Simulation summary

compound & symmetry & case & theory & remark & result & measured \\
\hline
MnGaSi & #129 & - & DFT-PBE & - & volume 14.1 Å³/atom & - \\
Fe3Pt & #225 & - & DFT-r2SCAN & - & volume 13.0 Å³/atom & Fe3Pt (Pm-3m): volume = 14.49 Å³/atom (diffraction) \\
lutetium monogermanide & #62 & - & DFT-r2SCAN & - & energy of formation -0.87 eV/atom & - \\
germanium-I & - & at 2 GPa & DFT-r2SCAN & - & volume 22.3 Å³/atom & Ge (Fd-3m) at ambient pressure: volume = 22.64 Å³/atom (298 K, diffraction) \\
LiScPtCd & #216 & - & DFT-r2SCAN & - & theoretical band gap 0.00 eV & - \\
Al3P2As & Imm2 & - & DFT-r2SCAN & - & theoretical smallest direct gap 1.921 eV & - \\
B2 CoGa & #221 & on the lattice of CoAl & DFT-PBEsol & - & transverse speed of sound in a polycrystal 2.915 km/s; elastic Debye temperature 434.7 K & - \\
Be4As2Te & #119 & - & diffusion Monte Carlo on cohesion (with LDA's fixed nodes) & - & cohesive energy by diffusion Monte Carlo 3.34 eV per atom & - \\
Ba2(O2)F2 & C2/m & - & DFT-HSE06 & - & theoretical band gap 4.48 eV & - \\
2H-tin disulfide & #164 & - & DFT (LDA) & - & lowest optical phonon at the zone centre (negative if imaginary) 206.9 cm⁻¹ & - \\
Pb2UO5 & C2/c & temperature: 300 & DFT-r2SCAN & - & lattice thermal conductivity in its best direction at 300 K by the Boltzmann equation in r2SCAN 2.04 W/(m K); lattice thermal conductivity in its worst direction at 300 K by the Boltzmann equation in r2SCAN 1.08 W/(m K); ratio of the best direction's lattice thermal conductivity to the worst's at 300 K by the Boltzmann equation in r2SCAN 1.89; mean lattice thermal conductivity with one isotope of each element at 300 K by the Boltzmann equation in r2SCAN 1.47 W/(m K); mean width of the phonons, as a share of their frequency, in r2SCAN at 300 K 4.6 %; share of the lattice thermal conductivity that is tunnelling between modes in r2SCAN at 300 K 25 % & - \\
cadmium iodide & #62 & - & r2SCAN+rVV10 & - & energy of formation -0.68 eV/atom & CdI2 (α (C6), P-3m1): formation enthalpy = -200.7 kJ/mol (298 K) \\
zinc-blende CdS & F-43m & - & DFT-PBEsol & doubtful & mean electronic relative permittivity 6.524; long-wavelength refractive index (mean over directions) 2.554 & electronic permittivity = 5.27 (zincblende), refractive index = 2.5 (hawleyite, at 589 nm) \\
VMoGe4 & #11 & -2% uniaxial strain along [100] & DFT-PBEsol & - & volume 15.1 Å³/atom & - \\
K2CaI2F2 & #139 & - & optB86b-vdW & - & density 3.58 g/cm³ & - \\
hexagonal lanthanum oxysulfide & - & gap: HSE06, wavelength: 532, thickness: 500 & an independent-particle absorption spectrum (r2SCAN+rVV10, shifted to HSE06's gap) & - & theoretical height of the onset of absorption above the band gap 0.53 eV; refractive index at 532 nm 2.24; birefringence at 532 nm 0.015 & refractive index = 2.21 \\
Rh3BeH & #123 & - & DFT-PBEsol & - & volume 10.1 Å³/atom & - \\
strontium pyroniobate & #46 & - & DFT-r2SCAN & - & energy of formation -3.17 eV/atom & - \\
Na3Ga5S6 & #12 & - & DFT-r2SCAN & - & density 3.35 g/cm³; cohesive energy 3.43 eV/atom & - \\
CsHBrCl & #59 & - & the Bethe-Salpeter equation (on r2SCAN's bands) & - & binding energy of the lowest singlet exciton by the Bethe-Salpeter equation 1.266 eV; height of the first bright exciton above the lowest singlet 0.000 meV; separation of the lowest singlet from the first that isn't dark 0.000 meV; total oscillator strength of the first bright exciton 0.30 per nm³; best-polarised oscillator strength of the first bright exciton 0.9 per nm³; height of the lowest singlet exciton above the lowest triplet 832.6 meV & - \\
ordered InTe0.5Se0.5 & #160 & ultrathin sheet, 2 layers & PET-OMAD-S+D3(BJ) (machine-learned potential) & - & cleavage energy 0.51 J/m2 & - \\
cubic BAs & F-43m & at 4 GPa & DFT-PBEsol & - & shear modulus (Hill average) 134.1 GPa; Young's modulus (Hill average) 312.4 GPa; elastic constant C11 295.9 GPa; elastic constant C12 85.01 GPa; elastic constant C44 157.6 GPa & BAs (cubic, F-43m) at ambient pressure: Young's modulus = 388 GPa (single crystal), C12 = 79.5 GPa (single crystal, 298 K); BAs (zinc blende, F-43m) at ambient pressure: C11 = 285 GPa (single crystal, surface acoustic waves and picosecond ultrasonics), C44 = 149 GPa (single crystal, 300 K, picosecond ultrasonics with literature bulk modulus); BAs (zincblende, F-43m) at ambient pressure: shear modulus = 128 GPa (single crystal, averaged) \\
SrHF & P4/nmm & - & optB86b-vdW & - & volume 16.4 Å³/atom & - \\
Pt2Ge & #62 & - & DFT-r2SCAN & - & density 16.38 g/cm³; energy above competing phases 76 meV/atom; cohesive energy 5.43 eV/atom; states at Fermi level 0.22 per eV per atom & - \\